TiMoSi4 (F222, orthorhombic) by HSE06 => formation energy -0.54 eV/atom
Cr5B6 (Cmmm, orthorhombic) by r2SCAN => formation energy -0.39 eV/atom
PtAuIn3 (P2/m, monoclinic), 1 + 1 superlattice by HSE06 (remark: doubtful: it includes the strain energy of another functional's geometry) => formation energy -0.41 eV/atom
SnGe3Se2STe (Pm, monoclinic) by LDA (remark: doubtful: it includes the strain energy of another functional's geometry) => formation energy -0.20 eV/atom
CH4LaNaO7P2 (P21/c, monoclinic) by r2SCAN+rVV10 => formation energy -2.03 eV/atom
KNS3 (R3m, rhombohedral) by PBEsol => formation energy -0.03 eV/atom
HfV2C2 (R-3m, rhombohedral) by vdW-DF-cx => formation energy -0.63 eV/atom
Sc3SeP2 (Immm) by r2SCAN => formation energy -1.83 eV/atom
CuAl2-type Zr2Ni by rev-vdW-DF2 => formation energy -0.36 eV/atom [experimental value: formation enthalpy = -93.61 kJ/mol, or -0.3234 eV/atom (298 K, direct synthesis calorimetry)]
TaNb2B6 (P6/mmm, hexagonal) by r2SCAN => formation energy -0.73 eV/atom
chalcopyrite AuInSe2 by r2SCAN => formation energy -0.38 eV/atom
HfTiSe4 (C2/c, monoclinic) by optB88-vdW (remark: doubtful: it includes the strain energy of another functional's geometry) => formation energy -1.26 eV/atom